DFT results

## spinel magnesium indium selenide, gap: G0W0, wavelength: 480, thickness: 500
r²SCAN+rVV10 with independent particles and G0W0's gap results
spread in the absorption edge across light polarizations: 0.00 eV
absorption coefficient at 480 nm: 2.81 per μm
maximum theoretical power conversion efficiency (PCE) of a solar absorber layer 500 nm thick: 11.8 %
independent-particle electronic dielectric constant: 6.66

## CsScO2 (Pna21), gap: HSE06, wavelength: 589, thickness: 500
r²SCAN+rVV10 with independent particles and HSE06's gap results
spread in the absorption edge across light polarizations: 0.01 eV
absorption coefficient at 589 nm: 0.00 per μm
independent-particle electronic dielectric constant: 3.24
Abbe number (νd): 38.0

## hexagonal La2O2S (P-3m1), gap: HSE06, wavelength: 532, thickness: 500
r²SCAN+rVV10 with independent particles and HSE06's gap results
spread in the absorption edge across light polarizations: 0.09 eV
absorption coefficient at 532 nm: 0.00 per μm
independent-particle electronic dielectric constant: 4.67
Abbe number (νd): 27.2
expt.: electronic permittivity = 4.67

## TlAgTe (Pnma), gap: HSE06, wavelength: 589, thickness: 500
r²SCAN+rVV10 with independent particles and HSE06's gap results
spread in the absorption edge across light polarizations: 0.09 eV
absorption coefficient at 589 nm: 34.11 per μm
maximum theoretical power conversion efficiency (PCE) of a solar absorber layer 500 nm thick: 26.2 %
independent-particle electronic dielectric constant: 14.33